Calculations on Sr₂SnSe₅ (space group P2₁2₁2) with PBEsol yield a volume per atom of 26.3 A^3/atom. In the lab, it shows a volume of 26.77 Å³/atom (293 K, diffraction). Calculations on Hf₂FeSi (space group Pmmn) with r²SCAN yield a volume per atom of 17.0 A^3/atom. With r2SCAN+rVV10, we obtain for UO₂(O₂)·4H₂O (space group C2/c) a volume per atom of 9.4 A^3/atom. As measured, it has a volume of 9.79 Å³/atom (diffraction). Calculations on K₃Ca₂Mo₂O₈(AsO₄) (space group C2/c) with r²SCAN yield a volume per atom of 16.7 A^3/atom. Calculations on chalcopyrite CdSnAs2 (space group I-42d) (+0.8% biaxial strain in the (110) plane) with PBEsol yield a volume per atom of 28.2 A^3/atom. Calculations on ScIn₂N₃ (space group Cmc2₁) with PET-OMAD-S+D3(BJ) (machine-learned potential) yield a volume per atom of 14.7 A^3/atom. With PET-OMat-S (machine-learned potential), we obtain for wurtzite-stannite CZGeSe a volume per atom of 22.5 A^3/atom. In experiments on Cu2ZnGeSe4 (I-42m), the volume is 21.73 Å³/atom (diffraction). With r²SCAN, we obtain for Mg₂MnWN₄ (space group P3m1) a volume per atom of 9.4 A^3/atom. With r2SCAN0, we obtain for YAu3 (space group Pmmn) a volume per atom of 19.8 A^3/atom. Calculations on NbIrSi (space group P2₁/m) with r²SCAN yield a volume per atom of 14.8 A^3/atom. In experiments on NbIrSi (Pnma), the volume is 14.76 Å³/atom (diffraction). With r²SCAN, we obtain for La₃TaN₄ (space group Pmn2₁) a volume per atom of 19.4 A^3/atom. With r²SCAN, we obtain for barium platinate (space group P6₃cm) a volume per atom of 15.5 A^3/atom. With r²SCAN, we obtain for Ba₂PdAuP₂ (space group P6̄m2) (under an applied pressure of 4 GPa) a volume per atom of 23.8 A^3/atom. Calculations on A15 Cr₃Ge with LAK yield a volume per atom of 12.1 A^3/atom. With r²SCAN, we obtain for alpha-cristobalite silicon(IV) oxide (space group P4₁2₁2) (+2% equibiaxial strain in (100)) a volume per atom of 15.0 A^3/atom. Experimentally, unstrained SiO2 (P41212) has a volume of 14.40 Å³/atom (338 K, diffraction). With r²SCAN, we obtain for Zr₄NbNi₄P₄ (space group I4/m) a volume per atom of 14.5 A^3/atom. Calculations on C₃₀H₁₂S₄ (space group P1̄) with r2SCAN+D3(BJ) yield a volume per atom of 11.2 A^3/atom. With r²SCAN, we obtain for Y4CoZn (space group C2/c) a volume per atom of 25.8 A^3/atom. With r2SCAN+rVV10, we obtain for FrPdH (space group Cmcm) a volume per atom of 26.5 A^3/atom. Calculations on TaBe₃ (space group R3̄m) with r²SCAN yield a volume per atom of 10.4 A^3/atom. Calculations on ordered WTiGe₀.₅Si₃.₅ (space group P4mm) with r²SCAN yield a volume per atom of 13.9 A^3/atom. With r²SCAN, we obtain for Hg₃WO₅ (space group P3m1) a volume per atom of 16.9 A^3/atom. Calculations on C₃H₉BF₃P (space group P2₁/m) with r2SCAN+rVV10 yield a volume per atom of 8.9 A^3/atom. As measured, C3H9BF3P (P21/m) has a volume of 9.65 Å³/atom (100 K, diffraction). Calculations on PtAu₃Sn₆ (space group P2₁/c) with r²SCAN yield a volume per atom of 23.8 A^3/atom. With OFR2, we obtain for CoPt₂Cu (space group Pmmm) a volume per atom of 13.2 A^3/atom. Calculations on Mn3Cr(PO4)6 (space group R3) with r2SCAN+U yield a volume per atom of 11.9 A^3/atom. Calculations on Zn2STe (space group R3m) with Stillinger-Weber (force field) yield a volume per atom of 24.3 A^3/atom. Calculations on In7AlAs8 (space group F-43m) with r2SCAN+rVV10 yield a volume per atom of 27.4 A^3/atom. With r²SCAN, we obtain for Li₄RuIrO₆ (space group C2) a volume per atom of 8.9 A^3/atom. With r2SCAN+U, we obtain for Li₄V(BO₃)₂ (space group Pnnm) a volume per atom of 9.0 A^3/atom. With r²SCAN, we obtain for YScAg₄ (space group C2/m) (+1.5% equibiaxial strain in (010)) a volume per atom of 20.1 A^3/atom. With SevenNet-l3i5 (machine-learned potential), we obtain for Rb2TeO2F4 (space group I4/m) a volume per atom of 20.8 A^3/atom.